r2SCAN+rVV10 predicts that tetragonal In<sub>2</sub>SbTe (No. 123) has a ρ of 6.97 g/cm³, an energy relative to the most stable decomposition products of 67 meV per atom, a cohesive energy E<sub>c</sub> of 2.90 eV/atom and an electronic density of states at the Fermi level N(E<sub>F</sub>) of 0.30 per eV per atom.

r2SCAN+rVV10 gives Na2TlGaTe4 (I-42m) a magnetization M of 0.0 μ_B/atom.

r2SCAN meta-GGA predicts that rhombohedral VRu<sub>3</sub>IrBe<sub>3</sub> (No. 166) has a ρ of 10.38 g/cm³, a cohesive energy E<sub>c</sub> of 5.61 eV/atom and an electronic density of states at the Fermi level N(E<sub>F</sub>) of 0.65 per eV per atom.

HSE06 hybrid DFT predicts that rhombohedral ZnBeS<sub>2</sub> (No. 160) has a calculated minimum direct energy gap of 4.49 eV.

VASP (PBE+U) gives the C defect in Ga<sub>21</sub>In<sub>15</sub>N<sub>36</sub> (layer thickness 10 nm) a defect level position above E<sub>v</sub> of 0.6839 eV and a log10(τ<sub>SRH</sub>) of -4.37 s.

DFT-LDA predicts that rhombohedral In<sub>3</sub>GaO<sub>6</sub> (No. 146) has a CBM effective mass of 0.16 m0.

r2SCAN meta-GGA gives MnPtO4 (Fdd2) a ρ of 8.73 g/cm³ and a cohesive energy E<sub>c</sub> of 4.68 eV/atom.

r2SCAN meta-GGA predicts that tetragonal RbCuMgSe<sub>2</sub> (No. 119) (temperature: 300, carriers: holes, doping: 19) has a hole mobility μ<sub>h</sub> at room temperature along the second-highest-mobility axis (AMSET) of 4 cm²/(V s), a ratio of POP to total scattering rate for holes in the pristine crystal at room temperature of 97 %, an AMSET carrier mobility at a p-type doping level of 10¹⁹ cm⁻³ and T = 300 K of 4 cm²/(V s), an AMSET electrical conductivity at room temperature for a hole concentration of 10¹⁹ cm⁻³ of 7 S/cm, a peak p-type ZT at room temperature with an assumed lattice thermal conductivity of 0.64 and a valence-band deformation potential of 1.8 eV.

G0W0@r2SCAN predicts that Ag2GaBSe4 (Pc) has a minimum direct G0W0 band gap (r2SCAN starting point) of 2.14 eV and a G₀W₀/r²SCAN gap difference E<sub>g</sub>(direct) − E<sub>g</sub>(fundamental) of 0.00 eV.

r2SCAN meta-GGA predicts that a (100)-oriented tetragonal Si<sub>3</sub>C<sub>2</sub>Ge surface (No. 119) (6.6 Å thick film) has a density of electronic states g(E) within roughly 0.2 eV on either side of the Fermi level of 0.187 states/eV per atom.

r2SCAN meta-GGA gives rhombohedral HfZrC<sub>2</sub> (No. 166) a V/N of 13 Å^3/atom.

HSE06 hybrid DFT predicts that Ni2PdCl6 (P-3m1) has an E<sub>f</sub> of -1.0 eV/atom.

r2SCAN+rVV10 gives monoclinic RbCrCl<sub>3</sub> (No. 15) a V/N of 26 Å^3/atom.

r2SCAN meta-GGA gives ScMn6Ge6 (Immm) a ρ of 7.32 g/cm³, an energy relative to the most stable decomposition products of 17 meV per atom, a cohesive energy E<sub>c</sub> of 3.86 eV/atom and an electronic density of states at the Fermi level N(E<sub>F</sub>) of 0.40 per eV per atom.

DFT (PBE) gives hexagonal ScCuSn (No. 186) a ρ of 6.48 g/cm³, an energy relative to the most stable decomposition products of -105 meV per atom, a cohesive energy E<sub>c</sub> of 4.15 eV/atom and an electronic density of states at the Fermi level N(E<sub>F</sub>) of 0.18 per eV per atom.

GW (G0W0@PBE) predicts that cubic C (No. 227) has a calculated energy gap of 5.5 eV. In the lab, C (Fd-3m) shows a band gap of 5.45 eV (diamond, undoped).

DFT-LDA gives orthorhombic SiSe<sub>2</sub> (No. 72) (remark: doubtful: it relaxed to a cell whose proportions differ from the given one's by over 8%) a directional harmonic mean hole mass ⟨1/m<sub>h</sub>*⟩⁻¹ of 1.117 m0.

DFT (PBEsol) gives the neutral point defect V<sub>C</sub> in tetragonal Si<sub>2</sub>CGe (No. 115) (biaxial ε<sub>∥</sub> = -1%, (001) plane in the ordered lattice's basis, cell size 32 atoms, μ<sub>i</sub> at pure-element values) (remark: doubtful: it includes the strain energy of another functional's geometry) an E<sub>f</sub> of 0.2 eV.

r2SCAN meta-GGA gives a (10-10)-oriented hexagonal Li<sub>3</sub>N surface (No. 191) (12.5 Å thick film) a calculated E<sub>g</sub> (direct) of 1.415 eV.

r2SCAN meta-GGA predicts that tetragonal Rb<sub>3</sub>MgH<sub>5</sub> (No. 140) has a ρ of 2.48 g/cm³, an energy relative to the most stable decomposition products of 15 meV per atom and a cohesive energy E<sub>c</sub> of 2.03 eV/atom.

MACE-MPA-0 (machine-learned potential) predicts that hexagonal LaGa<sub>2</sub> (No. 191) has an E<sub>f</sub> of -0.7 eV/atom. Measurements on LaGa2 (P6/mmm) find a formation enthalpy of -208 kJ/mol (by direct synthesis calorimetry).

DFT (PBE) gives orthorhombic AuIn (No. 74) a calculated energy gap of 0.0 eV. Measurements on AuIn (phase not stated) find a band gap of 0 eV (a metal, no gap).

PBEsol+DMFT at 600 K with a fixed double counting, paramagnetic predicts that tetragonal SmMnCoSi<sub>2</sub> (No. 119) (double counting: fixed, kelvin: 600) (remark: 4f levels left out; 4f moments left out) has a calculated paramagnetic-phase band gap from dynamical mean-field theory of 0.0 eV, a DMFT persistent local moment of 2.3 Bohr magnetons and a DMFT instantaneous local magnetic moment of 2.82 Bohr magnetons.

r2SCAN meta-GGA predicts that anatase HfO<sub>2</sub> (No. 141) has a calculated energy gap of 5.0 eV. When HfO2 (amorphous) is measured, the band gap is 5.7 eV (electron energy loss spectroscopy).

r2SCAN meta-GGA gives Ta3Sb (Pm-3n) an E<sub>f</sub> of -0.2 eV/atom.

r2SCAN+U gives zinc blende MnO an electron effective mass in the lightest direction of 0.36 m0, a maximum directional electron effective mass of 0.36 m0, an electron density-of-states effective mass of 0.35 m0, an energy separation to the next conduction band at the CBM of 2.51 eV, a minimum energy separation to the next conduction band for states near the CBM of 2.43 eV and a smallest principal effective mass of holes of 4.09 m0.

PET-OMAD-S (machine-learned potential) gives rock-salt RbH (Fm-3m) a V/N of 26 Å^3/atom. When it is measured, the volume is 27.50 Å³/atom (diffraction).

a calculation of effective masses (r2SCAN on HSE06's structure, without spin-orbit coupling) predicts that tetragonal KBeP (No. 129) has a ⟨m<sub>h</sub>*⟩ of 0.48 m0, an electron density-of-states effective mass of 0.45 m0, an electron effective mass in the lightest direction of 0.45 m0, a maximum directional electron effective mass of 0.49 m0, an energy separation to the next conduction band at the CBM of 0.10 eV and a hole DOS mass of 2.70 m0.

r2SCAN meta-GGA gives rhombohedral SnBi<sub>2</sub> (No. 160) a ρ of 7.83 g/cm³, an energy relative to the most stable decomposition products of 38 meV per atom, a cohesive energy E<sub>c</sub> of 2.57 eV/atom and an electronic density of states at the Fermi level N(E<sub>F</sub>) of 0.10 per eV per atom.

r2SCAN+rVV10 predicts that KNaBi2 (P4/mmm) has a ρ of 6.47 g/cm³, an energy relative to the most stable decomposition products of 54 meV per atom, a cohesive energy E<sub>c</sub> of 2.17 eV/atom and an electronic density of states at the Fermi level N(E<sub>F</sub>) of 0.40 per eV per atom.

DFT (PBEsol) predicts that ZB InP (-0.75% (001) biaxial strain) has a lowest optical-branch frequency at the BZ center (negative for an imaginary mode) of 297.3 cm^-1, a mean κ<sub>lat</sub> (T = 300 K) of 66.76 W/(m·K), a phonon thermal conductivity perpendicular to the c-axis at room temperature of 65.92 W/(m·K), a lattice thermal conductivity κ<sub>L</sub> along c at room temperature of 68.45 W/(m·K) and a mean phonon thermal conductivity κ<sub>ph</sub> at room temperature, excluding phonon-isotope scattering of 67.52 W/(m·K). As measured, unstrained InP (cubic, F-43m) has a thermal conductivity of 68 W/(m K) (300 K). As measured, unstrained InP (zincblende, F-43m) has a thermal conductivity of 70 W/(m K) (298 K) and a thermal conductivity of 68 W/(m K) (298 K).

r2SCAN meta-GGA predicts that Sc2HgH2 (I4/mmm) has a calculated energy gap of 0.0 eV.